In the laboratory, LaVO4 (I41/amd, 24 atoms per cell, X-ray diffraction) shows a conventional cell volume of 363.8 Å³. According to lab measurements, ScCo3B2 (P6/mmm, 6 atoms per cell, diffraction) has a conventional cell volume of 61.62 Å³. According to lab measurements, C15H17 (P-1, Z = 2, 296 K, diffraction) has a conventional cell volume of 591.7 Å³. In the laboratory, Cs (bcc, Im-3m, 2 atoms per cell) shows a conventional cell volume of 227 Å³. In the laboratory, Lu2Fe3Si5 (Sc2Fe3Si5 type, P4/mnc, Z = 4) shows a conventional cell volume of 574.7 Å³. In the laboratory, MnH4SN2O4 (Pccn, 48 atoms per cell, 293 K, diffraction) shows a conventional cell volume of 458.5 Å³. In the laboratory, CoTe2 (Pnnm, Z = 2, diffraction) shows a conventional cell volume of 129.6 Å³. According to lab measurements, V6Ga5 (Ti6Sn5 type, P63/mmc, 22 atoms per cell) has a conventional cell volume of 319.8 Å³.